| Compound | Space group | System | Method | Remark | Result | experiment |
|---|---|---|---|---|---|---|
| Ca₄GaNbO₈ (calcium gallium niobium oxide) | P2₁/c, monoclinic | - | r2SCAN shifted to the HSE06 gap | - | n(0) 1.91; high-frequency dielectric constant 3.63; refractive index n (λ = 589 nm) 1.94; optical anisotropy Δn in the long-wavelength limit 0.005; refractive-index anisotropy at 589 nm 0.004; Abbe number 34 | - |
| GaTeCl | Pca2₁, orthorhombic | - | HSE06+D3 | - | magnetic moment 0.00 μB per atom | - |
| amorphous Al66Zr34 oxide | - | - | r2SCAN+rVV10 | a learned potential made the glass | mean Z*_Al 2.90 e; mean Z*_O -2.10 e; mean Z*_Zr 4.71 e | - |
| Cu₂HfTe₂S | C2/m, monoclinic | Cu_Hf defect | r2SCAN with HSE06 band edges | further charges may be stable | E_ZPL (electron capture, initial charge -1) 0.24 eV; lattice relaxation energy for electron capture by the -1 charge state 0.19 eV; ⟨ħω⟩ (e⁻ capture, initial q = -1) 9 meV; lower bound to the Huang-Rhys S factor for electron capture at a centre in charge state -1 21.7; classical activation energy for non-radiative electron capture by a centre of charge -1 0.00 eV | - |
| zinc orthogermanate | P4₁22, tetragonal | - | r2SCAN meta-GGA | - | average on-site IFC (Zn) 166 N/m; average on-site IFC (Ge) 425 N/m; average on-site IFC (O) 237 N/m | - |
| PbScO2F | P4mm | - | r2SCAN meta-GGA | - | EFG tensor eigenvalue V_zz for O 2.58 ×10²¹ V/m²; asymmetry parameter of the electric field gradient at O 0.85; abs(C_Q) for O 1.60 MHz; frequency of the uppermost O NQR line 0.433 MHz; EFG tensor eigenvalue V_zz for F 4.14 ×10²¹ V/m²; asymmetry parameter of the electric field gradient at F 0.00 | - |
| BaLa₂O₂ (barium lanthanum oxide) | I4/mmm, tetragonal | - | DFT (PBEsol) | - | average volume per atom 32.9 A^3/atom | - |
| digold trioxide | Fdd2, orthorhombic | - | r2SCAN meta-GGA | - | largest electro-optic tensor element r_ij 1.09 pm/V; (n³r)_max 22.8 pm/V; highest n³r normalized by the relative permittivity in the field direction 3.72 pm/V | - |
| Fm-3m VN(100) on R-3c AlF3(11-20) | - | - | r2SCAN+rVV10 | this method failed a lab check: work of separation | work of separation per unit area 0.721 J m⁻² | - |
| romarchite (stannous oxide) | - | - | rVV10 | - | average volume per atom 18.7 A^3/atom | volume = 18.13 Å³/atom (296 K, diffraction) |
| Ca-Rh-Ga compound Ca₄Rh₉Ga₅ | R-3m, rhombohedral | - | r2SCAN meta-GGA | - | optical reflectivity R at 450 nm 58 %; optical reflectivity R at 550 nm 65 %; optical reflectivity R at 633 nm 62 %; optical reflectivity R at 650 nm 62 % | - |
| Nb₄GaC₃ (niobium gallium carbide) | P6₃/mmc, hexagonal | - | r2SCAN meta-GGA | - | electrical resistivity at 300 K 35.0 uOhm cm | - |
| SrNb₄O₆ (strontium niobium oxide) | P4/mmm, tetragonal | neutral v_O defect | r2SCAN meta-GGA | - | vacancy-induced change in total magnetic moment 0.00 μB | - |
| AgInSiS4 | I-4 | at 300 K | r2SCAN meta-GGA | - | median mean free path of heat-carrying phonons 65 nm; median phonon group velocity (heat-carrying modes) 1.8 km/s; median relaxation time of heat-carrying phonons 26 ps | - |
| La₆Ge₃S₁₄ | P3, trigonal | - | r2SCAN meta-GGA | - | 5d-projected electron count per La site in the occupied bands 1.7; 4f-projected electron count per La site in the occupied bands 0.2; VBM-referenced center of mass of the occupied La 4f partial DOS -2.13 eV; 4s-projected electron count per Ge site in the occupied bands 1.4; VBM-referenced center of mass of the occupied Ge 4s partial DOS -8.76 eV; 4p-projected electron count per Ge site in the occupied bands 2.0 | - |
| Ba₃Fe₂TiO₉ (barium iron titanium oxide) | P-3m1, trigonal | - | r2SCAN+U | - | opposite-spin valence band edge below the VBM 0.23 eV; spin splitting between the conduction band edges 0.71 eV | - |
| Ca-Au-In compound Ca₈Au₂In | C2/m, monoclinic | - | r2SCAN meta-GGA | elastically unstable | stiffness matrix element C46 0.9 GPa | - |
| BaCoO₂ (barium cobalt oxide) | P3₁21, trigonal | - | r2SCAN+U | - | phonon cutoff frequency 635 cm^-1; ⟨ω_ph⟩ 244 cm^-1; Debye temperature from the mean phonon frequency 468 K; largest phonon band gap 133 cm^-1; ZPVE 45.4 meV/atom; specific heat c_v at 298 K 0.379 J g⁻¹ K⁻¹ | - |
| SrZn₂(AsO₄)₂ | P2₁/c, monoclinic | - | r2SCAN meta-GGA | - | shear modulus 20.8 GPa; Young's modulus E 56.1 GPa; Poisson coefficient 0.35; theoretical density 4.24 g/cc; bulk modulus 61.8 GPa; universal elastic anisotropy index 1.2 | - |
| Co-Au-Al compound Co₂AuAl₃ | P4/mmm, tetragonal | - | r2SCAN meta-GGA | - | Bader partial charge averaged over Co sites -1.99 e; Bader partial charge averaged over Au sites -1.62 e; Bader partial charge averaged over Al sites 1.87 e | - |
| CoSb2-type rhodium diphosphide | - | neutral v_Rh defect, rhodium chemical potential at its upper limit | r2SCAN meta-GGA | ends as P on Rh's site beside a vacancy of P | E_form 5.19 eV | - |
| YInWO₆ (yttrium indium tungsten oxide) | P4₂nm, tetragonal | - | r2SCAN meta-GGA | - | high-frequency dielectric constant 4.68; vibrational part of the static dielectric constant 22.5; refractive index 2.16; birefringence Δn 0.084; below-bandgap Fresnel reflectance 0.135; α_e 15.3 Å³ per formula unit | - |
| quartz-type germanium oxide | - | F_O defect | DD-RSH-CAM | - | (+/−) CTL above the VBM 6.09 eV; (+/−) CTL below the CBM 2.47 eV | - |
| tantalum oxide trifluoride | Cmcm, orthorhombic | - | r2SCAN+rVV10 shifted to the HSE06 gap | - | n(0) 1.76; high-frequency dielectric constant 3.09; refractive index n (λ = 589 nm) 1.79; optical anisotropy Δn in the long-wavelength limit 0.099; refractive-index anisotropy at 589 nm 0.119; Abbe number 37 | - |
| Ti-Al compound Ti₄Al₅ | I4/mmm, tetragonal | - | r2SCAN meta-GGA | - | Bader partial charge averaged over Ti sites 0.68 e; Bader partial charge averaged over Al sites -0.54 e | - |
| Ta-V-Mo compound Ta₂VMo | Fm-3m, cubic | - | r2SCAN meta-GGA | - | ⟨V_Bader⟩(Ta) 17.2 Å³; ⟨V_Bader⟩(V) 12.3 Å³; ⟨V_Bader⟩(Mo) 19.3 Å³ | - |
| Ca2Ni2O5 | Pbam | - | HSE06 hybrid DFT | - | theoretical band gap in one spin channel 2.32 eV | - |
| Mg2PbGeBi4 | I-4 | - | DFT-LDA | - | theoretical bandgap 0.00 eV | - |
| Sc-Mg-Au-Al compound ScMg₂Au₄Al | R-3m, rhombohedral | - | r2SCAN meta-GGA | - | bulk resistivity times mean free path along the axis where the product is largest 12.6 ×10⁻¹⁶ Ω m² | - |
| Ca-Co-Au compound Ca₂Co₃Au | R-3m, rhombohedral | - | PET-OMat-S (machine-learned potential) | - | lowest ω_opt(Γ) (< 0 if imaginary) 92.87 cm^-1 | - |
| CaCuPtO₄ (calcium copper platinum oxide) | Imma, orthorhombic | - | r2SCAN+U | - | Bader partial charge averaged over Ca sites 1.58 e; Bader partial charge averaged over Cu sites 1.18 e; Bader partial charge averaged over Pt sites 1.60 e; Bader partial charge averaged over O sites -1.09 e | - |
| BaAcPuO6 | P-31c | - | HSE06 hybrid DFT | - | theoretical smallest direct band-gap energy E_g,dir 3.18 eV | - |